Calculated properties

Within r²SCAN, spinel ZnGa2O4 (Fd-3m) is found to have a 3d orbital population per Zn atom (occupied states) of 9.9, an occupied Zn 3d band center relative to the valence band maximum of -3.80 eV, a 4s orbital population per Ga atom (occupied states) of 0.5, an occupied Ga 4s band center relative to the valence band maximum of -5.34 eV, a 4p orbital population per Ga atom (occupied states) of 0.7 and an occupied Ga 4p band center relative to the valence band maximum of -3.33 eV. CaTi₃(BO₃)₄ (C2, #5) was studied in r2SCAN+U, where its energy above hull (E_hull) equals 13 meV per atom and its density equals 3.39 g/cm³. Within MACE-MPA-0 (machine-learned potential), AuCu₂Zn (110) (Pmm2, #25) (d_slab = 4.3 Å) is found to have a specific surface energy of 0.79 J/m². Within r²SCAN, PbSnSTe (P4/mmm, #123) is found to have a cell volume per atom of 29.8 Å³/atom. Within r2SCAN+rVV10, LaYGeCl2 (P3m1) is found to have a 5d orbital population per La atom (occupied states) of 1.8, an occupied La 5d band center relative to the valence band maximum of -2.57 eV, a 4f orbital population per La atom (occupied states) of 0.2, an occupied La 4f band center relative to the valence band maximum of -1.67 eV, a 4d orbital population per Y atom (occupied states) of 1.7 and an occupied Y 4d band center relative to the valence band maximum of -2.49 eV. Within HSE06 + SOC, electron transport in NaBS₂ (R-3c, #167) is found to have a Seebeck coefficient at 300 K and a carrier concentration of 1e+18 cm⁻³ of -721 μV K⁻¹, a Seebeck coefficient at 300 K and a carrier concentration of 1e+19 cm⁻³ of -523 μV K⁻¹, a Seebeck coefficient at 300 K and a carrier concentration of 1e+20 cm⁻³ of -324 μV K⁻¹ and a Seebeck coefficient at 300 K and a carrier concentration of 1e+21 cm⁻³ of -124 μV K⁻¹. CsVCl3 (P63/mmc) (+1.5% biaxial strain in the (0001) plane) was studied in N12 (remark: doubtful: the run may have ended in a false, metastable or unconverged electronic or spin state), where its largest single-site spin moment (m_max) equals 1.948 Bohr magnetons, its energy difference ΔE with respect to the unstrained lattice equals 0.509 meV per atom and its mean biaxial stress (tension positive) equals 0.374 GPa. Measurements on unstrained CsVCl3 (CsNiCl3 type, P63/mmc) find an ordered moment of 1.9 μB (single crystal, for V, extrapolated to 0 K). Within HSE, Ca₂CoScO₆ (P2₁/c, #14) is found to have a computed band-gap energy of 1.78 eV. WO3 (P4/nmm) was studied in r²SCAN, where its shear modulus of elasticity equals 97 GPa and its E-modulus equals 244 GPa. RbNiPaS₃ (Cmcm, #63) was studied in r²SCAN, where its cell volume per atom equals 24.0 Å³/atom. NbAu₃ (I4/mmm, #139) was studied in r2SCAN+rVV10, where its bulk modulus equals 195 GPa. IrAsSe (Pca2₁, #29) (evaluated at temperature T = 300 K) was studied in r²SCAN, where its cubic-to-harmonic force ratio in percent at classical thermal displacements equals 10, its percent of heat-carrying phonon scattering due to four-phonon processes equals 2 and its coherence contribution to lattice thermal conductivity in percent equals 0.00. Within BEEF-vdW, Mg3SnSi2O8 (C2/m) (remark: doubtful: it includes the strain energy of another functional's geometry) is found to have an enthalpy of formation of -2.47 eV per atom. CsVP₂S₇ (C2, #5) was studied in r2SCAN and HSE06 (remark: signs depend on the cell's orientation), where its piezoelectric polarisation per unit strain, e14 equals -0.04 C/m2, its piezoelectric polarisation per unit strain, e16 equals 0.41 C/m2, its piezoelectric polarisation per unit strain, e21 equals 0.00 C/m2, its piezoelectric polarisation per unit strain, e22 equals 0.06 C/m2, its piezoelectric polarisation per unit strain, e23 equals 0.04 C/m2 and its piezoelectric polarisation per unit strain, e25 equals -0.13 C/m2. Within r2SCAN+rVV10, Bi2TeI (R-3m) is found to have a pressure derivative of the band gap of -49.9 meV/GPa, a computed band gap volume deformation potential of 0.98 eV, a computed change in the smallest direct energy gap per unit volumetric strain of -0.60 eV and a bulk modulus B of 19.6 GPa. As measured, it has a bulk modulus of 37 GPa (powder, synchrotron XRD in a diamond anvil cell). Sc₂BiO₂ (I4/mmm, #139) was studied in r2SCAN-L, where its computed band-gap energy equals 0.00 eV.